DFT results

Compound	Symmetry	System	Theory	Remark	Result	experiment
GdPdSn intermetallic	Pnma, orthorhombic	-	r2SCAN	-	density 9.42 g/cm³; energy above competing phases -75 meV/atom; cohesive energy 4.73 eV/atom; states at Fermi level 0.50 per eV per atom	-
zinc-blende BP	-	(110) facet, 9.6 Å film	PBEsol	-	mean distance to the nearest neighbour 1.924 Å; distance between the film's outermost nuclei 8.262 Å; shortest distance between two atoms 1.887 Å	-
alpha-quartz GeO2	-	compare: structure	PBEsol	-	volume in PBEsol 13.64 Å³ per atom; formation energy in PBEsol -1.659 eV per atom	volume = 13.54 Å³/atom (298 K, diffraction), formation enthalpy = -537.6 kJ/mol (hexagonal)
TlPbCuO2	P-1	-	r2SCAN+rVV10	-	bulk modulus 26 GPa	-
Lu2MnTcO6	P21/c	-	r2SCAN+U	-	largest atomic moment 4.09 μB; magnetisation 0.20 T; lead of parallel spins over the best other order -105 meV per magnetic atom	-
Li2Si2O5	Ccc2, orthorhombic	-	HSE06	-	calculated least direct gap 7.24 eV	-
ScInN2 (scandium indium nitride)	R-3m, rhombohedral	-	PET-OMat-S (machine-learned potential)	-	lowest optical phonon at the zone centre (negative if imaginary) 131.5 cm⁻¹; mean lattice thermal conductivity at 300 K 9.852 W/(m K); lattice thermal conductivity across the c axis at 300 K 10.93 W/(m K); lattice thermal conductivity along the c axis at 300 K 7.694 W/(m K); mean lattice thermal conductivity at 300 K with a single isotope of each element 9.859 W/(m K)	-
IrSeBr	R-3, rhombohedral	no spin	r2SCAN+rVV10	-	formation energy -0.33 eV per atom	-
Cs3NiO2(O2)	P-1, triclinic	-	r2SCAN+U	-	volume 22.4 Å³ per atom	-
Pr3SbTe3	R3c, rhombohedral	-	PBE	4f moments left out	magnetic moment 0.00 μB per atom	-
TlCuThTe3 (thallium copper thorium telluride)	Cmcm, orthorhombic	gap: HSE06, wavelength: 589, thickness: 500	an independent-particle absorption spectrum (r2SCAN+rVV10, shifted to HSE06's gap)	-	calculated height of the onset of absorption above the band gap 0.31 eV; refractive index at 589 nm 3.75; birefringence at 589 nm 0.303	-
Hf4ON4	I4/m, tetragonal	-	r2SCAN	-	volume 12.4 Å³ per atom	-